* trigonal LaSc2O2N in P-3m1: DFT (r2SCAN) electric field gradient (EFG) V_zz at lanthanum nuclei -21.7 ×10²¹ V/m², La-site field-gradient asymmetry parameter 0.00, absolute value of the nuclear quadrupole coupling constant of lanthanum 108 MHz, highest nuclear quadrupole resonance frequency of lanthanum 23.2 MHz, electric field gradient (EFG) V_zz at scandium nuclei 1.10 ×10²¹ V/m², Sc-site field-gradient asymmetry parameter 0.00
* rhombohedral Sc2O3 in R-3c: Hartree-Fock theoretical E_gap 15.42 eV; vs measured: Sc2O3 (Ia-3): band gap 6.3 eV
* Ca4Ag3Au2 in P-3m1: DFT (r2SCAN) Ca 3d partial density of states at the Fermi level per eV per Ca atom 0.41, Ag 4d partial density of states at the Fermi level per eV per Ag atom 0.024, Au 5d partial density of states at the Fermi level per eV per Au atom 0.040
* tetragonal In2AsP in P-4m2: r2SCAN+rVV10 G-modulus 31.1 GPa, Young modulus 80.5 GPa, Poisson's ratio ν 0.29, calculated density 5.20 g/cm3, bulk modulus under hydrostatic loading 65.2 GPa, universal anisotropy index A^U 0.68
* RuAl (100)/Te4O9 (0001) interface: r2SCAN+rVV10 with HSE06 band edges (remark: this method failed a lab check: a barrier's change between two metals on one substrate) Φ_Bn 1.53 eV, Φ_Bp 2.09 eV
* triclinic Ca4Mn3SbO12 in P-1: r2SCAN+U G-modulus 88.9 GPa, Young modulus 228 GPa, Poisson's ratio ν 0.28, calculated density 4.83 g/cm3, bulk modulus under hydrostatic loading 176 GPa, universal anisotropy index A^U 0.18
* orthorhombic NiCu5Au6 in Immm: DFT (r2SCAN) interband imaginary permittivity ε″ at 3 eV 7.8, interband imaginary permittivity ε″ at 5 eV 4.9
* Nb3CrC4 in Pm-3m, +1% biaxial strain in the (001) plane: DFT (r2SCAN) (remark: without LO-TO splitting) highest Γ-point phonon frequency 614 cm⁻¹
* TeSe2 in C2, -3% uniaxial strain along [010], other dimensions held: r2SCAN+D3(BJ) lowest zone-center optical phonon frequency (negative if imaginary) 108.0 cm⁻¹
* orthorhombic Sc3CuO in Cmcm, (001)-oriented surface, terminated by a half-occupied layer of O over Sc: DFT (r2SCAN) surface energy γ 1.55 J/m²
* CsInW2O8 in P-3m1: DFT (PBEsol) mean electronic dielectric constant ε_∞ 2.846, long-wavelength index of refraction (isotropic average) 1.687, Δn (n_e − n_o) -0.043
* hexagonal Sc3CuSiSe7 in P63: DFT (PBEsol) volume per atom 20.3 Å3/atom
* FeOCl-type TiNI, at T = 600 K: r2SCAN+rVV10 frequency at 50% cumulative lattice thermal conductivity for 100 nm grains 89 cm⁻¹, frequency at 90% cumulative lattice thermal conductivity for 100 nm grains 518 cm⁻¹
* RbLiZrS3 in Cmcm: DFT (r2SCAN) m*_h,a 0.29 m₀, m*_h,∥c 0.81 m₀, hole mass along the b-axis 7.2 m₀
* orthorhombic IrPtRh4Ni2Al8 in Imm2, uniaxial strain ε = -1.5% along [001]: DFT (r2SCAN) N(E) within ~0.4 eV of E_F 0.454 states/eV per atom, elastic strain energy 2.355 meV/atom, σ_uniaxial (tensile > 0) -3.721 GPa
* Sr2HfS4 in P21/c, (100) surface: r2SCAN+rVV10 surface energy γ 0.54 J/m²